Simulation summary

crystal	space group	case	functional	remark	result	experimental value
GaScZn	Imm2, no. 44	-	DFT (r2SCAN)	metallic, and in good metals electrons carry most of the heat	K/μ 1.28; longitudinal sound velocity 5.57 km s⁻¹; shear wave velocity 3.45 km s⁻¹; mean sound speed 3.80 km s⁻¹; Debye temperature 437 K; κL,min 1.0 W/(m·K)	-
Ba2CaCu2HgO6 (Hg1212)	-	-	DFT (r2SCAN)	-	E_hull 0.0 meV/atom; E_coh 4.51 eV/atom; ρ 6.41 g/cm^3; formation enthalpy with spin-orbit coupling -1.894 eV/atom	-
As4Ba3Zn2	C2/m, no. 12	-	r2SCAN+rVV10	-	single-crystal elastic constant C46 7.3 GPa	-
CaRh4Ge6	I-42m	-	DFT (r2SCAN)	-	maximum ρλ over the transport axes 127 ×10⁻¹⁶ Ω m²	-
N2O4	P21/c, no. 14	-	r2SCAN+rVV10	-	single-crystal elastic constant C46 -3.2 GPa	-
Ag2Ca6P	P21/c, no. 14	-	DFT (r2SCAN)	-	maximum ρλ over the transport axes 46.6 ×10⁻¹⁶ Ω m²	-
Sb2O3	Pccn	-1.5% uniaxial strain along [001]	DFT (PBEsol)	-	strain energy 1.169 meV/atom; uniaxial tensile stress (negative in compression) -1.382 GPa	-
glaserite-type HoK3O8V2	-	-	DFT (r2SCAN)	-	number of electrons in occupied 2p states per O atom 4.9; VBM-referenced center of mass of the occupied O 2p partial DOS -1.68 eV	-
RbCO2N4	C2/c	-	r2SCAN shifted to the HSE06 gap	-	static refractive index n(0) 1.86; electronic part of the relative permittivity (εel) 3.46; index of refraction n for 589 nm light 2.01; zero-frequency electronic birefringence Δn(0) 0.705; 589 nm birefringence 0.878; threshold energy for direct absorption of 1 per micrometer 2.48 eV	-
Cu9Mn3P7Sm2	P-6, no. 174	-	DFT (r2SCAN)	-	electric field gradient (EFG) Vzz at manganese nuclei -1.24 ×10²¹ V/m²; asymmetry parameter of the electric field gradient at Mn 0.58; absolute value of eQV_zz/h at the manganese nucleus 9.89 MHz; position of the highest-frequency peak in the manganese NQR spectrum 2.81 MHz	-
In7PAs4Sb2	R3m	-	DFT (r2SCAN)	-	frequency of the lowest Γ-point optical mode (negative values denote imaginary frequencies) 22.87 1/cm; average lattice thermal conductivity at 300 K 11.07 W/(m·K); phonon thermal conductivity perpendicular to the c-axis at 300 K 11.86 W/(m·K); direction-averaged lattice contribution to the thermal conductivity at 300 K with every element isotopically pure 11.10 W/(m·K)	-
Hf3Te2(001)/Tl(10-10) interface	-	-	r2SCAN+rVV10	-	work of separation per unit area 0.53 J/m²; d_min (film–substrate) 3.47 angstrom; ΔΦ (Hf3Te2 relative to Tl) 0.43 eV	-
AcBiK2Te4	P2/m, no. 10	-	hybrid DFT (HSE06)	-	calculated band gap 2.0 eV	-
O12Pu6U	R-3, no. 148	-	r2SCAN+U	-	enthalpy of formation -3.6 eV/atom	-
C4H7BrINS2	Cc, no. 9	-	r2SCAN+rVV10 shifted to the HSE06 gap	-	index of refraction at 589 nm for light polarized 62° from the c-axis 1.91; index of refraction along b at a wavelength of 589 nm 2.18; refractive index at 589 nm in a direction 27° from the a axis 2.29	-
Sm2O2Te(101)/YPO4(100)	-	-	r2SCAN+rVV10 with HSE06 band edges	4f levels left out	hole barrier from Sm2O2Te into YPO4 3.94 eV; electron barrier from YPO4 into Sm2O2Te -1.90 eV	-
CaMn2O14P4	P1, no. 1	-	r2SCAN+U	-	300 K effective density of valence-band states NV 1.7e+20 per cm³; energy offset ΔE to the next same-spin valence band 0.11 eV; energy separation between the spin-up and spin-down valence-band maxima 0.24 eV	-
GaLa2Ni2	Immm, no. 71	-	DFT (r2SCAN)	-	hyperbolic bandwidth 0.00 eV; mean imaginary dielectric constant ε₂ due to interband transitions at wavelengths of 800 to 2500 nm 39	-
Mo2NbTa	Pmmm, no. 47	(010) plane strained biaxially by -3%	MACE-MPA-0 (machine-learned potential)	-	frequency of the lowest Γ-point optical mode (negative values denote imaginary frequencies) 152.4 1/cm	-
Ti-terminated Ti5Si3(0001) (Mn5Si3 type)/Zr(0001) interface	-	-	r2SCAN+rVV10	this method failed its lab check	interface separation energy 3.30 J/m²; adhesion energy Wad (capped at twice the metal's surface energy) 3.30 J/m²; contact angle θ 46 °	-
La2CuAgSi2	P-6m2	-	DFT (r2SCAN)	metallic, and in good metals electrons carry most of the heat	PBEsol Wiedemann-Franz electronic thermal conductivity κel at 300 K 16 W/(m·K); K/μ 1.86; longitudinal sound velocity 4.80 km s⁻¹; shear wave velocity 2.68 km s⁻¹; mean sound speed 2.99 km s⁻¹; Debye temperature 314 K; κL,min 0.71 W/(m·K)	-
N2O3	P212121, no. 19	-	r2SCAN+rVV10	-	volume per atom 13 A^3/atom	volume = 14.18 Å³/atom (diffraction)
Co4Sc3Zr	P4/mmm, no. 123	-	DFT (r2SCAN)	-	volume per atom 16 A^3/atom	-
Ti2Ni-type Mg2Pd	-	-	DFT (r2SCAN)	-	Pd-4d N(EF) per eV per Pd atom 0.13	-
B2Fe3Zr	P6/mmm, no. 191	-	DFT (r2SCAN)	-	volume per atom 11 A^3/atom	-
Cm2SiCl2	P-3m1, no. 164	-	r2SCAN+rVV10	-	electron eff. mass (ab plane) 0.23 m_0; effective mass of electrons along the crystallographic c axis 0.99 m_0	-
AlB2Na3O6	P-3m1, no. 164	-	DFT (r2SCAN)	-	conduction-band density-of-states effective mass 0.55 m_0; effective conduction band density of states (300 K) 1e+19 per cm³; energy separation to the next conduction band 2.16 eV; valence-band hole effective mass 1.6 m_0; hole density-of-states effective mass 3.0 m_0; 300 K effective density of valence-band states NV 1.3e+20 per cm³	-
Ag2B2TeSe3	P1	-	DFT-LDA	doubtful: it includes the strain energy of another functional's geometry	enthalpy of formation 0.1 eV/atom	-
Ba2SeTe	P4/mmm, no. 123	(110) slab, 16.9 Å slab	DFT (r2SCAN)	-	calculated minimum direct band gap 2.126 eV	-
CdO4S	Cmcm, no. 63	for T = 300 K	DFT (r2SCAN)	-	frequency at 50% cumulative lattice thermal conductivity 52 1/cm; frequency at 90% cumulative lattice thermal conductivity 182 1/cm	-
Al4BaO8Sr	Imm2, no. 44	for T = 300 K	DFT (r2SCAN)	-	cubic force at classical thermal amplitudes (% of harmonic) 15; four-phonon percentage of the total scattering rate of heat-carrying phonons 10; percent of lattice heat conduction due to interband phonon tunneling 11	-
CuFe2Ti3	P4/mmm, no. 123	-	DFT (r2SCAN)	-	maximum ρλ over the transport axes 11.5 ×10⁻¹⁶ Ω m²; degree of transport spin polarisation 54 %	-